DFT results

| compound | space group | case | functional | remark | result | experiment |
|---|---|---|---|---|---|---|
| rocksalt KI | - | - | PET-OMAD-S (machine-learned potential) | - | mean linear thermal expansion coefficient at 300 K 40.09 10⁻⁶/K; mean Grüneisen parameter at 300 K 1.494; heat capacity at constant pressure at 300 K 52.00 J/(mol K); entropy at 298.15 K 109.90 J/(mol K) | linear thermal expansion coefficient = 42 10⁻⁶/K (single crystal), Grüneisen parameter = 1.45 (NaCl structure, 298 K, thermodynamic), heat capacity = 52.93 J/(mol K) (298 K), standard entropy = 106.32 J/(mol K) (298.15 K) |
| MoP | No. 187 | - | PBEsol | - | mean linear thermal expansion coefficient at 300 K 5.180 10⁻⁶/K; thermal expansion coefficient across the c axis at 300 K 5.303 10⁻⁶/K; thermal expansion coefficient along the c axis at 300 K 4.935 10⁻⁶/K; mean Grüneisen parameter at 300 K 1.456; heat capacity at constant pressure at 300 K 42.74 J/(mol K); entropy at 298.15 K 40.98 J/(mol K) | - |
| CuAu-ordered InGaP2 | - | - | PBEsol | - | mean linear thermal expansion coefficient at 300 K 4.867 10⁻⁶/K; mean Grüneisen parameter at 300 K 0.666; heat capacity at constant pressure at 300 K 89.32 J/(mol K); entropy at 298.15 K 117.56 J/(mol K) | - |
| sphalerite-type CdTe | - | - | PBEsol | - | mean linear thermal expansion coefficient at 300 K 5.445 10⁻⁶/K; mean Grüneisen parameter at 300 K 0.576; heat capacity at constant pressure at 300 K 48.84 J/(mol K); entropy at 298.15 K 94.88 J/(mol K) | linear thermal expansion coefficient = 4.9 10⁻⁶/K (zincblende, average), Grüneisen parameter = 0.52 (high-temperature value, thermal expansion), heat capacity = 50.4 J/(mol K) (cubic), standard entropy = 100.4 J/(mol K) (298 K) |
| CsCl-type ScRu | - | - | PET-OMAD-S (machine-learned potential) | - | mean linear thermal expansion coefficient at 300 K 8.994 10⁻⁶/K; mean Grüneisen parameter at 300 K 1.555; heat capacity at constant pressure at 300 K 47.28 J/(mol K); entropy at 298.15 K 62.12 J/(mol K) | - |
| niningerite (MgS) | - | under 10 GPa | PBEsol | - | mean linear thermal expansion coefficient at 300 K 9.018 10⁻⁶/K; mean Grüneisen parameter at 300 K 1.395; heat capacity at constant pressure at 300 K 43.70 J/(mol K); entropy at 298.15 K 43.72 J/(mol K) | MgS (Fm-3m) at ambient pressure: heat capacity = 45.58 J/(mol K) (298 K), standard entropy = 50.33 J/(mol K) (298.15 K); MgS (cubic, Fm-3m) at ambient pressure: linear thermal expansion coefficient = 14.6 10⁻⁶/K |
| rock-salt ZrN | Fm-3m | at 10 GPa | PET-OMAD-S (machine-learned potential) | - | mean linear thermal expansion coefficient at 300 K 5.020 10⁻⁶/K; mean Grüneisen parameter at 300 K 1.522; heat capacity at constant pressure at 300 K 38.50 J/(mol K); entropy at 298.15 K 36.24 J/(mol K) | ZrN (B1, Fm-3m) at ambient pressure: heat capacity = 40.4 J/(mol K) (298 K); ZrN (cubic, Fm-3m) at ambient pressure: standard entropy = 38.9 J/(mol K) (298 K); ZrN (fcc, Fm-3m) at ambient pressure: linear thermal expansion coefficient = 7.24 10⁻⁶/K |
| CoNiSi4 | No. 123 | - | PBEsol | - | mean linear thermal expansion coefficient at 300 K 8.307 10⁻⁶/K; mean Grüneisen parameter at 300 K 1.657; heat capacity at constant pressure at 300 K 127.68 J/(mol K); entropy at 298.15 K 117.30 J/(mol K) | - |
| Ti3SiRu4 | No. 229 | - | PET-OMAD-S (machine-learned potential) | - | mean linear thermal expansion coefficient at 300 K 7.476 10⁻⁶/K; mean Grüneisen parameter at 300 K 1.841; heat capacity at constant pressure at 300 K 181.60 J/(mol K); entropy at 298.15 K 198.88 J/(mol K) | - |
| Nb | Im-3m | at 6 GPa | PBEsol | - | mean linear thermal expansion coefficient at 300 K 6.380 10⁻⁶/K; mean Grüneisen parameter at 300 K 1.613; heat capacity at constant pressure at 300 K 24.88 J/(mol K); entropy at 298.15 K 34.29 J/(mol K) | Nb (Im-3m) at ambient pressure: linear thermal expansion coefficient = 7 10⁻⁶/K (at STP), Grüneisen parameter = 1.7, heat capacity = 24.6 J/(mol K) (298.15 K, evaluated compilation), standard entropy = 36.4 J/(mol K) (298.15 K, evaluated compilation) |
| NaCl-type KH | - | - | PET-OMAD-S (machine-learned potential) | doubtful | mean linear thermal expansion coefficient at 300 K 44.99 10⁻⁶/K; mean Grüneisen parameter at 300 K 1.376; heat capacity at constant pressure at 300 K 39.60 J/(mol K); entropy at 298.15 K 52.64 J/(mol K) | linear thermal expansion coefficient = 31.9 10⁻⁶/K (295 to 543 K, in situ synchrotron powder XRD), heat capacity = 38 J/(mol K) (298 K) |
| B2 RuAl | - | - | PET-OMAD-S (machine-learned potential) | - | mean linear thermal expansion coefficient at 300 K 8.288 10⁻⁶/K; mean Grüneisen parameter at 300 K 1.817; heat capacity at constant pressure at 300 K 44.98 J/(mol K); entropy at 298.15 K 50.68 J/(mol K) | - |
| scheelite-type BaWO4 | - | - | PBEsol | - | mean linear thermal expansion coefficient at 300 K 11.99 10⁻⁶/K; mean Grüneisen parameter at 300 K 1.143; heat capacity at constant pressure at 300 K 118.20 J/(mol K); entropy at 298.15 K 156.06 J/(mol K) | linear thermal expansion coefficient = 10.95 10⁻⁶/K (single crystal, in the basal plane, 303.15 to 1423.15 K, dilatometry), heat capacity = 133.8 J/(mol K) (298 K), standard entropy = 154.1 J/(mol K) (298 K) |
| TiSiRu2 | No. 123 | - | PET-OMAD-S (machine-learned potential) | - | mean linear thermal expansion coefficient at 300 K 7.355 10⁻⁶/K; mean Grüneisen parameter at 300 K 1.901; heat capacity at constant pressure at 300 K 89.76 J/(mol K); entropy at 298.15 K 95.48 J/(mol K) | - |
| rocksalt SnAs | - | - | PET-OMAD-S (machine-learned potential) | - | mean linear thermal expansion coefficient at 300 K 18.35 10⁻⁶/K; mean Grüneisen parameter at 300 K 2.193; heat capacity at constant pressure at 300 K 50.54 J/(mol K); entropy at 298.15 K 88.02 J/(mol K) | - |
| V | Im-3m | at 3 GPa | PBEsol | - | mean linear thermal expansion coefficient at 300 K 7.480 10⁻⁶/K; mean Grüneisen parameter at 300 K 1.493; heat capacity at constant pressure at 300 K 24.45 J/(mol K); entropy at 298.15 K 29.44 J/(mol K) | V (Im-3m) at ambient pressure: Grüneisen parameter = 1.324 (derived from tabulated expansion, bulk modulus, density and specific heat); V (bcc, Im-3m) at ambient pressure: linear thermal expansion coefficient = 8.3 10⁻⁶/K (273 to 373 K), heat capacity = 24.9 J/(mol K) (293 K), standard entropy = 28.91 J/(mol K) (298.15 K) |
| KLiS | No. 129 | - | PET-OMAD-S (machine-learned potential) | - | mean linear thermal expansion coefficient at 300 K 27.63 10⁻⁶/K; mean Grüneisen parameter at 300 K 1.346; heat capacity at constant pressure at 300 K 70.20 J/(mol K); entropy at 298.15 K 88.32 J/(mol K) | - |
| fcc Cu | - | - | PBEsol | - | mean linear thermal expansion coefficient at 300 K 14.06 10⁻⁶/K; mean Grüneisen parameter at 300 K 2.013; heat capacity at constant pressure at 300 K 24.24 J/(mol K); entropy at 298.15 K 31.40 J/(mol K) | linear thermal expansion coefficient = 16.6 10⁻⁶/K, Grüneisen parameter = 1.96 (fcc, 298 K, from expansion, compressibility and heat capacity), heat capacity = 24.5 J/(mol K) (solid), standard entropy = 33.15 J/(mol K) (native copper, 298 K) |
| B19 MgCd | - | - | PET-OMAD-S (machine-learned potential) | - | mean linear thermal expansion coefficient at 300 K 24.85 10⁻⁶/K; mean Grüneisen parameter at 300 K 1.897; heat capacity at constant pressure at 300 K 49.92 J/(mol K); entropy at 298.15 K 80.24 J/(mol K) | heat capacity = 51.6 J/(mol K) for MgCd (298 K) |
| Y4As3P | No. 221 | - | PET-OMAD-S (machine-learned potential) | - | mean linear thermal expansion coefficient at 300 K 7.006 10⁻⁶/K; mean Grüneisen parameter at 300 K 1.045; heat capacity at constant pressure at 300 K 189.92 J/(mol K); entropy at 298.15 K 262.88 J/(mol K) | - |
| SiC7 | No. 215 | - | PBEsol | - | mean linear thermal expansion coefficient at 300 K 1.796 10⁻⁶/K; mean Grüneisen parameter at 300 K 0.831; heat capacity at constant pressure at 300 K 74.448 J/(mol K); entropy at 298.15 K 34.648 J/(mol K) | - |
| B1 RbBr | - | - | PBEsol | - | mean linear thermal expansion coefficient at 300 K 39.77 10⁻⁶/K; mean Grüneisen parameter at 300 K 1.635; heat capacity at constant pressure at 300 K 52.28 J/(mol K); entropy at 298.15 K 108.18 J/(mol K) | linear thermal expansion coefficient = 37.5 10⁻⁶/K (295 K), Grüneisen parameter = 1.43 (NaCl structure, 298 K, thermodynamic), heat capacity = 51.2 J/(mol K) (283 K), standard entropy = 108.3 J/(mol K) (298.2 K, heat capacity integration) |
| Cd4Se3S | No. 215 | - | PET-OMAD-S (machine-learned potential) | - | mean linear thermal expansion coefficient at 300 K 3.353 10⁻⁶/K; mean Grüneisen parameter at 300 K 0.369; heat capacity at constant pressure at 300 K 191.20 J/(mol K); entropy at 298.15 K 334.64 J/(mol K) | - |
| rocksalt LaAs | - | - | PET-OMAD-S (machine-learned potential) | - | mean linear thermal expansion coefficient at 300 K 12.42 10⁻⁶/K; mean Grüneisen parameter at 300 K 1.997; heat capacity at constant pressure at 300 K 49.92 J/(mol K); entropy at 298.15 K 90.00 J/(mol K) | - |
| MgZn3Te4 | No. 215 | - | PET-OMAD-S (machine-learned potential) | - | mean linear thermal expansion coefficient at 300 K 6.650 10⁻⁶/K; mean Grüneisen parameter at 300 K 0.661; heat capacity at constant pressure at 300 K 191.76 J/(mol K); entropy at 298.15 K 323.44 J/(mol K) | - |
| B1 InP | - | - | PBE | - | mean linear thermal expansion coefficient at 300 K 19.72 10⁻⁶/K; mean Grüneisen parameter at 300 K 2.319; heat capacity at constant pressure at 300 K 50.56 J/(mol K); entropy at 298.15 K 77.36 J/(mol K) | InP (F-43m): Grüneisen parameter = 0.6 (high-temperature value, thermal expansion), standard entropy = 59.8 J/(mol K) (298 K); InP (cubic, F-43m): linear thermal expansion coefficient = 4.5 10⁻⁶/K; InP (zincblende, F-43m): heat capacity = 45.2 J/(mol K) (298 K) |
| Ir3Rh | Pm-3m | - | PET-OMAD-S (machine-learned potential) | - | mean linear thermal expansion coefficient at 300 K 6.793 10⁻⁶/K; mean Grüneisen parameter at 300 K 2.639; heat capacity at constant pressure at 300 K 96.56 J/(mol K); entropy at 298.15 K 132.92 J/(mol K) | Ir0.75Rh0.25 (alloy, Fm-3m): linear thermal expansion coefficient = 7.63 10⁻⁶/K (295 to 403 K, push-rod dilatometry) |
| cubic BaF2 | - | - | LDA | - | mean linear thermal expansion coefficient at 300 K 14.92 10⁻⁶/K; mean Grüneisen parameter at 300 K 1.578; heat capacity at constant pressure at 300 K 70.53 J/(mol K); entropy at 298.15 K 91.08 J/(mol K) | Grüneisen parameter = 1.57 (fluorite, thermal expansion data), heat capacity = 71.21 J/(mol K) (fluorite, 298 K), standard entropy = 23.03 cal/(mol K) (298 K) |
| RuRh2Al3 | No. 164 | - | PET-OMAD-S (machine-learned potential) | - | mean linear thermal expansion coefficient at 300 K 8.706 10⁻⁶/K; mean Grüneisen parameter at 300 K 1.812; heat capacity at constant pressure at 300 K 134.94 J/(mol K); entropy at 298.15 K 148.92 J/(mol K) | - |
| zincblende AlP | - | - | LDA | - | mean linear thermal expansion coefficient at 300 K 2.875 10⁻⁶/K; mean Grüneisen parameter at 300 K 0.457; heat capacity at constant pressure at 300 K 41.10 J/(mol K); entropy at 298.15 K 41.82 J/(mol K) | linear thermal expansion coefficient = 4.5 10⁻⁶/K (300 K), heat capacity = 42 J/(mol K) (zincblende, 298.15 K), standard entropy = 11.3 cal/(mol K) (298 K) |
| LaPb3 | No. 221 | - | PET-OMAD-S (machine-learned potential) | - | mean linear thermal expansion coefficient at 300 K 25.41 10⁻⁶/K; mean Grüneisen parameter at 300 K 2.437; heat capacity at constant pressure at 300 K 104.52 J/(mol K); entropy at 298.15 K 230.28 J/(mol K) | linear thermal expansion coefficient = 17.7 10⁻⁶/K (298 K, thermal expansion measured between 77 and 900 K) |
| B3SbAs2 | Imm2 | - | PET-OMAD-S (machine-learned potential) | - | mean linear thermal expansion coefficient at 300 K 4.116 10⁻⁶/K; mean Grüneisen parameter at 300 K 0.744; heat capacity at constant pressure at 300 K 107.94 J/(mol K); entropy at 298.15 K 109.50 J/(mol K) | - |